formula; space group; system; theory; remark; result; measured
film of Au(001) on anti-CdI2-structured Ta₂C(011̄2); -; -; r2SCAN+rVV10; -; "ideal work of separation 3.52 J m-2; min(W_sep, 2γ_metal) 2.79 J m-2; θc 0 degrees; equilibrium interfacial distance d0 1.72 angstrom"; -
Cl₂F₄Rb₂Ti; C2/m; -; r2SCAN meta-GGA; -; heat of formation -3.04 eV atom⁻¹; -
KSr(CO3)F; P-6m2; -; r2SCAN meta-GGA; -; "optical permittivity ε_opt 2.25; phonon contribution to the static permittivity 8.92; refraction index 1.50; birefringence Δn 0.108; sub-bandgap reflectance 0.040; αe 7.88 Å³ per formula unit"; size of the birefringence = 0.1117 (at 532 nm, refractive indices measured at five wavelengths)
delafossite AgO₂Sc; -; -; r2SCAN meta-GGA; -; highest LO frequency of the IR-active modes 689 cm⁻¹; -
aluminium phosphide; P4₂/mnm; +3% (100) biaxial strain, out-of-plane dimension fixed; SG4; -; calculated E_gap 1.50 eV; unstrained AlP (F-43m): band gap = 2.43 eV
Cd₂Na₃O₆Sb; C2/m; -; r2SCAN shifted to the HSE06 gap; -; "refractive index at 589 nm normal to the ab plane 1.84; refractive index along the a axis at 589 nm 1.92; refractive index n along [010] at λ = 589 nm 1.92"; -
rhombohedral lanthanum orthoferrite; R3̄c; -; vdW-DF-C09; -; "DOS near EF (about ±0.2 eV) 0.617 states/eV per atom; DOS spin polarization near EF -48.51 %; highest spin magnetic moment among all atomic sites 3.160 Bohr magnetons"; LaFeO3 (Pnma): ordered moment = 4.6 μB (for Fe)
AsNiO₆Rh; P3̄1c; -; r2SCAN+U; -; "Vzz at the As nucleus 2.47 ×10²¹ V/m²; η of the EFG at As 0.00; magnitude of e²qQ/h at the As site 18.6 MHz; highest As NQR frequency 9.28 MHz; Vzz at the O nucleus -9.20 ×10²¹ V/m²; η of the EFG at O 0.39"; -
Rb₂Ni(SO₄)₂·6H₂O Tutton salt; -; -; r2SCAN+U; -; "single-crystal elastic constant C11 41.3 GPa; single-crystal elastic constant C12 21.6 GPa; single-crystal elastic constant C13 24.5 GPa; single-crystal elastic constant C22 49.2 GPa; single-crystal elastic constant C23 15.4 GPa; single-crystal elastic constant C33 44.6 GPa"; -
Ca₂CuZn₂P₃ (calcium copper zinc phosphide); P6₃/mmc; point defect V_Ca, in the growth limit that most favours this defect; r2SCAN with HSE06 band edges; further charges may be stable; charge-state -2 formation energy (EF at the VB maximum) 1.08 eV; -
Ni₇RhSi₁₆ (nickel rhodium silicide); Fm3̄m; -; r2SCAN meta-GGA; -; "ρ_calc 5.03 g/cm3; energy relative to competing phases 5 meV atom⁻¹; crystal binding energy relative to isolated atoms 5.07 eV atom⁻¹; total density of states (TDOS) at EF 0.24 per eV per atom"; -
Tl₂HgTcCl₈ (thallium mercury technetium chloride); P1̄; -; HSE06 hybrid DFT; -; calculated E_gap 2.78 eV; -
Zn₃In₂Se₆ (zinc indium selenide); R3; -; WC; -; directionally averaged hole effective mass (harmonic mean) 0.293 m_0; -
K₃PaU₃S₈ (potassium protactinium uranium sulfide); R3̄m; -; r2SCAN+rVV10; -; "site-projected magnetic moment of Pa 0.99 Bohr magnetons; site-projected magnetic moment of U 2.51 Bohr magnetons"; -
Sr₂HgP₂ (strontium mercury phosphide); I4/mmm; -; r2SCAN0; -; calculated E_gap 1.65 eV; -
intermetallic Mg₃Pd₃Al; R3̄m; -; r2SCAN meta-GGA; -; "G 30.8 GPa; elastic modulus (E) 83.6 GPa; Poisson coefficient 0.36; ρ_calc 5.81 g/cm3; inverse volume compressibility 97.1 GPa; universal anisotropy factor AU 1.8"; -
lanthanum sulfide chloride; P4/nmm; -; r2SCAN+rVV10; -; average electron effective mass 1.60 m_0; -
intermetallic Ca₄Pt₃Ag; Pmm2; -; r2SCAN meta-GGA; -; mean atomic volume 23.5 Å3/atom; -
intermetallic Sc₆RuSn₂; P6̄2m; -; r2SCAN meta-GGA; -; "Sc 3d orbital occupancy per atom 1.8; Sc 3d-band center vs. EF (occupied states) -1.53 eV; Ru 4d orbital occupancy per atom 7.5; Ru 4d-band center vs. EF (occupied states) -2.31 eV; Sn 5s orbital occupancy per atom 1.4; Sn 5s-band center vs. EF (occupied states) -7.67 eV"; -
R-manganese dioxide; -; 600 K; r2SCAN+U; -; "wavenumber below which modes carry 50% of the heat in a polycrystal with 100 nm grains 162 cm⁻¹; wavenumber below which modes carry 90% of the heat in a polycrystal with 100 nm grains 339 cm⁻¹"; -
B₂C₂Y; P4/mbm; -; r2SCAN meta-GGA; -; room-temperature resistivity 17.0 uOhm cm; -
intermetallic La₂RhAgBi₄; P4̄m2; -; r2SCAN+rVV10; -; ρλ product along the least favorable axis 52.1 ×10⁻¹⁶ Ω m²; -
CsLiCuBr₄ (cesium lithium copper bromide); P1̄; -; r2SCAN+rVV10; -; "E_above_hull 46 meV atom⁻¹; crystal binding energy relative to isolated atoms 3.03 eV atom⁻¹; ρ_calc 4.16 g/cm3"; -
Cu₃Ge₅K₂O₁₄; P1̄; -; r2SCAN meta-GGA; without LO-TO splitting; highest phonon wavenumber at q = 0 (without LO–TO splitting) 893 cm⁻¹; -